DFT (LDA) gives Sr₂TeBr₂ (space group R-3m, No. 166) a ΔEf of -2.16 eV per atom.
optB86b-vdW predicts that Th₃N₄ (space group R-3m, No. 166) has a ΔEf of -1.82 eV per atom. Experiment gives it a formation enthalpy of -1.91 eV/atom (298 K, direct measurement of the heat of formation).
DFT-HSE06 predicts that Hf3Ge2 (space group P4/mbm) has a ΔEf of -0.77 eV per atom.
r2SCAN+rVV10 gives KNaIrCl₆ (space group P-31c, No. 163) a ΔEf of -1.35 eV per atom.
DFT-PBEsol gives Pb₃Sc₂Cr₂As₂O₅ (space group I4/mmm, No. 139) a ΔEf of -1.51 eV per atom.
DFT-r2SCAN predicts that Li₃Nb₃TeO₁₂ (space group P1, No. 1) has a ΔEf of -2.42 eV per atom.
DFT-r2SCAN gives BaMg₃Zn₂ (space group P6/mmm, No. 191) a ΔEf of -0.13 eV per atom.
DFT-r2SCAN predicts that Ti₂VSi₂ (space group P4/mbm, No. 127) has a ΔEf of -0.74 eV per atom.
DFT-r2SCAN gives chalcopyrite AgGaS₂ a ΔEf of -0.64 eV per atom. In experiments on AgGaS2 (I-42d), the formation enthalpy is -302.8 kJ/mol (298 K, EMF).
DFT (LDA) gives LaCeCu₂Ge₂ (space group P-6m2, No. 187) a ΔEf of -0.60 eV per atom.
r2SCAN+rVV10 predicts that K3Ga2As2 (space group Immm) has a ΔEf of -0.54 eV per atom.
r2SCAN+rVV10 gives Cu₇Ti₁₀S₂₀ (space group Cm, No. 8) a ΔEf of -1.25 eV per atom.